First-principles data

At the HSE level, Cl8K3Pb2 (P-1) shows a calculated least direct gap of 0.95 eV and a calculated band gap with spin-orbit coupling of 0.85 eV.
According to HSE, Cl6GdIr (C2) has a calculated least direct gap of 3.66 eV and a calculated band gap with spin-orbit coupling of 3.44 eV.
According to HSE, Cl5ErLiRb (C2/c) (remark: 4f levels left out) has a calculated least direct gap of 6.44 eV.
According to HSE, Ba8FeNb6O24 (C2/m) has a calculated least direct gap of 2.13 eV.
According to HSE, F6FeYb (R-3) has a calculated least direct gap of 5.90 eV.
At the HSE level, Bi2K5Rb (P3m1) shows a calculated least direct gap of 0.52 eV and a calculated band gap with spin-orbit coupling of 0.00 eV.
At the HSE level, wurtzite GeSi (P63mc) shows a calculated least direct gap of 1.12 eV and a calculated band gap with spin-orbit coupling of 0.89 eV. When Si0.5Ge0.5 (alloy, amorphous) is measured, the optical gap is 1.45 eV (film, hydrogenated a-Si,Ge:H, about 50 at.% Ge, glow discharge, Tauc plot).
According to HSE06+D3, wurtzite AlSb (P63mc) has a calculated least direct gap of 1.71 eV and a density of 4.39 g/cm³. When AlSb (cubic, F-43m) is measured, the density is 4.26 g/cm³ (298 K). When AlSb (zincblende, F-43m) is measured, the smallest direct gap is 2.22 eV.
According to HSE, Ca3Ga2GeO12Sn2 (I41/acd) has a calculated least direct gap of 4.52 eV, a density of 5.10 g/cm³ and an energy above competing phases of -36 meV/atom.
At the r2SCAN+rVV10 level, BaMnS3Sr (Pnma) shows a calculated least direct gap of 2.13 eV.
According to HSE, C16H18Cl2N2O10Pd (P-1) has a calculated least direct gap of 3.81 eV and a calculated band gap with spin-orbit coupling of 3.78 eV.
According to HSE, Sr3FeTa2O9 (C2/m) has a calculated least direct gap of 2.24 eV and a calculated band gap with spin-orbit coupling of 1.88 eV.
According to HSE, KCu2InCl6 (R-3) has a calculated least direct gap of 2.95 eV and a calculated band gap with spin-orbit coupling of 2.85 eV.
At the HSE level, C10H20CaN2O8S2 (P-1) shows a calculated least direct gap of 6.74 eV and a calculated band gap with spin-orbit coupling of 6.74 eV.
At the HSE level, Cr2GeMnS6 (R3) shows a calculated least direct gap of 1.63 eV.
According to HSE, Ga2GeO5 (Cmcm) has a calculated least direct gap of 4.76 eV and a calculated band gap with spin-orbit coupling of 4.55 eV.
At the HSE level, trigonal kalsilite (AlKO4Si) shows a calculated least direct gap of 6.34 eV and a calculated band gap with spin-orbit coupling of 6.34 eV.
At the HSE level, Br6Pb2Sr (C2/m) shows a calculated least direct gap of 4.04 eV, a calculated band gap with spin-orbit coupling of 3.32 eV and a calculated least direct gap with spin-orbit coupling of 3.45 eV.
According to r²SCAN, Ag2Ba2F2STe (P4mm) has a calculated least direct gap of 1.79 eV and a calculated band gap with spin-orbit coupling of 1.64 eV.
According to r2SCAN+rVV10, Th(C2O4)2·4H2O (C2/c) has a calculated least direct gap of 3.71 eV and a calculated band gap with spin-orbit coupling of 3.71 eV.
According to r²SCAN, BaO6RhSr2 (P21/c) has a calculated least direct gap of 0.72 eV.
At the HSE level, O4SiSr2 (Pnma) shows a calculated least direct gap of 5.29 eV.
According to HSE, KCa2PuO6 (R3) has a calculated least direct gap of 3.46 eV.
At the r2SCAN+rVV10 level, C30H26I2N6Pd (P-1) shows a calculated least direct gap of 2.74 eV and a calculated band gap with spin-orbit coupling of 2.56 eV.
According to HSE, AgH3KRb (P21/m) has a calculated least direct gap of 3.33 eV and a calculated band gap with spin-orbit coupling of 3.22 eV.
At the HSE level, Cu2MgO3 (Pmmn) shows a calculated least direct gap of 3.66 eV. Experimentally, Cu2MgO3 (Pmmn) has a band gap of 1.0 eV.
According to r²SCAN, CoFe2P6 (P-1) has a calculated least direct gap of 0.65 eV.
According to HSE, CaNb3O6 (Immm) has a calculated least direct gap of 0.50 eV and a calculated band gap with spin-orbit coupling of 0.47 eV.
At the HSE level, Na2TcBr6 (P21/c) shows a calculated least direct gap of 2.78 eV.
According to HSE, Bi2InNbO7 (Imma) has a calculated least direct gap of 3.10 eV, a calculated band gap with spin-orbit coupling of 2.71 eV and a calculated least direct gap with spin-orbit coupling of 2.71 eV. Experimentally, Bi2InNbO7 (Fd-3m) has a band gap of 2.7 eV and an optical gap of 2.7 eV (powder, diffuse reflectance).
According to r2SCAN+rVV10, Cs2FRbSe (P4/mmm) has a calculated least direct gap of 2.35 eV.
At the HSE level, BiCd2O6Pa (R3) shows a calculated least direct gap of 3.98 eV, a calculated band gap with spin-orbit coupling of 3.41 eV and a calculated least direct gap with spin-orbit coupling of 3.72 eV.